DFT results

Mo₄TaN₄ (molybdenum tantalum nitride) (I4/m); AM05; theoretical E_gap: 0.00 eV
PtSn₂Nb₂S₁₀ (platinum tin niobium sulfide) (P3̄m1), at 6 GPa; HSE06+D3(BJ); theoretical E_gap: 0.00 eV
Zr₃Pt₂NiGe₃ (zirconium platinum nickel germanide) (P3m1), -0.5% biaxial strain in the (11-20) plane; HSE06; theoretical E_gap: 1.15 eV
Cs₄SrF₆ (cesium strontium fluoride) (R3̄c); HSE06; theoretical E_gap: 7.56 eV
Ta4Cr3 (P6/mmm), +3.6% uniaxial strain along [0001], other dimensions held; HSE06; theoretical E_gap: 0.00 eV
Na3MoO3F3 (R3), -3% biaxial strain in the (0001) plane; HSE06; theoretical E_gap: 5.62 eV
LaFeBC (P4/nmm); HSE06; theoretical E_gap: 0.00 eV
RbAlCrF6 (Imma); HSE06; theoretical E_gap: 3.67 eV
intermetallic BaLa₂In₆ (P6/mmm); r2SCAN; theoretical E_gap: 0.00 eV
AlNbO₄ (aluminum niobium oxide) (I4₁md), +1.5% shear strain between [001] and [100]; PBEsol; theoretical E_gap: 2.11 eV
C₁₂H₈F₁₂I₂N₂ (P1̄); HSE06; theoretical E_gap: 5.37 eV
Al₇P₂As₅ (R3m), on the lattice of Ga7P2As5; PBEsol; theoretical E_gap: 1.25 eV
MgLu2TiO6 (R-3); HISS; theoretical E_gap: 5.91 eV
FrRbK₂Cl₄ (francium rubidium potassium chloride) (P2/m); M06-SX; theoretical E_gap: 5.93 eV
intermetallic CaRh₃Sn₂ (P6mm); LDA; theoretical E_gap: 0.00 eV
TiMoN₂ (titanium molybdenum nitride) (R3̄m); r2SCAN; theoretical E_gap: 0.00 eV
Ni₆SbTe₂ (I4mm); r2SCAN; theoretical E_gap: 0.00 eV
NiPt2 (I41/amd); HSE06; theoretical E_gap: 0.00 eV
MgSbO₂Br (P2₁/m); HSE06; theoretical E_gap: 3.75 eV
orthorhombic ZnAs; HLE17; theoretical E_gap: 0.80 eV [experiment: band gap = 0.9 eV (diffuse reflectance)]
La₄SbTeSe₂ (Imma); HSE06; theoretical E_gap: 0.00 eV
Mo₂SnS₂Se₄ (P3m1); MN15-L (remark: doubtful: so small a gap may close between the k-points); theoretical E_gap: 0.03 eV
Cs₃Rb₂InBr₆ (cesium rubidium indium bromide) (C2/m); HSE06; theoretical E_gap: 3.91 eV
BaLuCuSe2S (Cmcm); HSE06; theoretical E_gap: 1.82 eV